Compound; Space group; Theory; Remark; Result; experimental value
LiSbF6; R-3, #148; GW (G0W0 from r²SCAN); -; "calculated minimum direct band gap 10.60 eV; quasiparticle residue at the top of the valence band 0.81; Z(CBM) 0.87; calculated band gap in the presence of spin-orbit coupling 10.60 eV; calculated direct band gap with SOC 10.60 eV"; -
BiCrO3; Pnma, #62; HSE06 hybrid DFT; -; "calculated minimum direct band gap 3.57 eV; calculated band gap in the presence of spin-orbit coupling 2.82 eV"; BiCrO3 (C2/c): band gap 2.7 eV (approximate value)
InMoOF2; P4/mmm; HSE06 hybrid DFT; -; calculated minimum direct band gap 1.53 eV; -
zinc-blende InAs; F-43m, #216; HSE06+D3; -; "calculated minimum direct band gap 0.60 eV; calculated band gap in the presence of spin-orbit coupling 0.47 eV; crystal density 5.76 g/cm3; energy above the convex hull of competing phases -219 meV per atom"; band gap 0.35 eV (298 K), band gap 0.36 eV, density 5.66 g/cm³ (300 K)
YIn4Br7; C2/m, #12; HSE06 hybrid DFT; -; "calculated minimum direct band gap 2.97 eV; calculated band gap in the presence of spin-orbit coupling 2.57 eV"; -
C7H7N3O2; Pc, #7; r²SCAN+rVV10; -; calculated minimum direct band gap 1.54 eV; -
Rb2TlNpF8; I-4m2; r²SCAN+U; -; "calculated minimum direct band gap 1.28 eV; calculated band gap in the presence of spin-orbit coupling 1.26 eV"; -
Ba2ZrSe4; I4/mmm, #139; HSE06 hybrid DFT; -; "calculated minimum direct band gap 1.09 eV; calculated band gap in the presence of spin-orbit coupling 0.88 eV"; -
AlSb2S4Br; C2/m, #12; r²SCAN+rVV10; -; "calculated minimum direct band gap 1.67 eV; calculated band gap in the presence of spin-orbit coupling 1.53 eV"; -
weberite-type Sm3TaO7; C2221, #20; HSE06 hybrid DFT; 4f levels left out; "calculated minimum direct band gap 5.37 eV; calculated band gap in the presence of spin-orbit coupling 5.02 eV"; -
Na2NpVO6; C2/m, #12; r²SCAN+U; -; "calculated minimum direct band gap 1.35 eV; calculated band gap in the presence of spin-orbit coupling 1.14 eV"; -
olivine Co2SiO4; -; HSE06 hybrid DFT; -; calculated minimum direct band gap 4.24 eV; -